DFT results

Within r²SCAN with HSE06 band edges, Sn on Na's site in NaSn2(PO4)3 (R-3c) (remark: further charges may be stable) is found to have a FWHM at 300 K of the luminescence from electron capture by a centre of charge +2 of 0.75 eV.

Within r²SCAN with HSE06 band edges, a vacant Cd site in wurtz-stannite Li2CdSiS4 (in the growth that favours it most) (remark: further charges may be stable) is found to have an E_form at the VBM (q = +4) of 1.08 eV, an E_form at the VBM (q = +2) of 0.25 eV, an E_form at the VBM (q = 0) of 1.98 eV, an E_form at the VBM (q = -1) of 3.36 eV and an E_form at the VBM (q = -2) of 5.16 eV.

When Ti2AlN (211 MAX phase, P63/mmc) is measured, the Debye temperature is 740 K (from elastic constants). Ti2AlN (R3m) was studied in r2SCAN meta-GGA, where its largest phonon frequency in the Brillouin zone equals 623 1/cm, its ⟨ω_ph⟩ equals 344 1/cm, its T_D derived from the average phonon frequency equals 660 K, its maximum phonon gap equals 136 1/cm, its zero-point energy equals 63.9 meV/atom and its isochoric specific heat capacity (298 K) equals 0.574 J/(g K).

Within HSE06 with spin–orbit coupling, holes in CaLa2O4 (Pnma) is found to have a Seebeck coefficient (1e+18 cm⁻³ doping, 600 K) of 704 μV K⁻¹, a Seebeck coefficient (1e+19 cm⁻³ doping, 600 K) of 506 μV K⁻¹, a Seebeck coefficient (1e+20 cm⁻³ doping, 600 K) of 309 μV K⁻¹ and a Seebeck coefficient (1e+21 cm⁻³ doping, 600 K) of 123 μV K⁻¹.

RbF(100) grown on CaCd2Sb2(0001) was studied in r²SCAN+rVV10, where its work per unit area to separate the interface into two free surfaces equals 0.432 J/m2, its shortest interfacial contact distance equals 2.34 Å and its dipole potential step across the interface equals -1.76 eV.

Experimentally, BiCu3S3 (P212121) has a volume of 19.26 Å³/atom (diffraction). Within r2SCAN meta-GGA, wittichenite (BiCu3S3) is found to have a V/N of 19 Å³/atom.

Within r²SCAN+rVV10, Cs4RbKBi2 (P-6m2) is found to have an energy above the convex hull of 15 meV/atom, an atomization energy per atom of 1.77 eV per atom, a D_calc of 4.22 g cm⁻³ and a ΔH_f (incl. SOC) of -0.521 eV per atom.

A vacant S site in WSeS (P-3m1) (in the growth that favours it most) was studied in r²SCAN+rVV10 with HSE06 band edges, where its formation energy ΔE_f with the Fermi level at the center of the bandgap equals 2.22 eV.

Ga-site Li complexed with O-site F in monoclinic Ga2O3 was studied in PBE0, where its E_bind (positive if bound) for (F_O–Li_Ga)^•• formed from F_O^• + Li_Ga^• equals 0.33 eV, its E_bind (positive if bound) for (F_O–Li_Ga)^• formed from F_O^• + Li_Ga^× equals 1.08 eV, its E_bind (positive if bound) for (F_O–Li_Ga)^× formed from F_O^• + Li_Ga′ equals 1.37 eV and its E_bind (positive if bound) for (F_O–Li_Ga)′ formed from F_O^• + Li_Ga′′ equals 1.64 eV.

Within r2SCAN meta-GGA, Dy2Ru3Ga9 (Cmcm) is found to have a Dy 5d contribution to N(E_F) in states per eV per Dy atom of 0.64, a Ru 4d contribution to N(E_F) in states per eV per Ru atom of 0.72, a Ga 4s contribution to N(E_F) in states per eV per Ga atom of 0.023 and a Ga 4p contribution to N(E_F) in states per eV per Ga atom of 0.23.

Within r2SCAN meta-GGA, SrGa2H2 (P-3m1) is found to have a ρλ product along the least favorable axis of 204 ×10⁻¹⁶ Ω m².

Within r²SCAN+rVV10, CaCd3O4 (Cmmm) is found to have a magnetic moment per atom of 0.0 μB/atom.

Within r2SCAN meta-GGA, YSc6S8 (Fm-3m) is found to have a mean net atomic charge of Y from Bader analysis of 1.85 e, a mean net atomic charge of Sc from Bader analysis of 1.69 e and a mean net atomic charge of S from Bader analysis of -1.50 e.

a (001)-oriented LaIr2GaP surface (P4/nmm) (La-terminated, with Ir beneath) was studied in r2SCAN meta-GGA, where its electron work function equals 2.2 eV.

NiS2 (R-3m) was studied in r²SCAN+rVV10, where its C_abs/V of a small sphere in water (400–700 nm) equals 17 μm²/μm³ and its C_abs/V of a small sphere in water (700–1350 nm) equals 4.0 μm²/μm³.

Within r2SCAN meta-GGA, Y4Zn2In5 (P2/m) is found to have a rigidity modulus of 28.2 GPa, a Young's modulus E of 73.4 GPa, a Poisson's ratio of 0.30, a D_calc of 6.53 g cm⁻³, a bulk modulus (K) of 59.0 GPa and a universal anisotropy index (5G_V/G_R + K_V/K_R − 6) of 3.8.